Simulation summary

Compound  Space group  Case  Functional  Calculated band gap [eV]  expt.
LaAlSiO  P63mc  at a pressure of 2.5 GPa  r2SCAN0  1.8  -
Cu3AsS4  P-43m  -2.4% (001) biaxial strain  HSE  0.0  unstrained Cu3AsS4 (Pmn21): band gap = 1.28 eV (powder, diffuse reflectance absorption edge)
BaMn(PO4)F2  P21/c  -  r2SCAN+U  1.7  -
BaTiN2  P4/nmm  -  HSE  1.7  -
HfNbN2  R-3m  -  r²SCAN  0.0  -
La2AlGaO6  R-3  -  HSE  5.9  -
Na2Pb3ThSe6  C2/m  -  HSE  2.2  -
Mn2GaN  C2/m  -  r²SCAN  0.0  -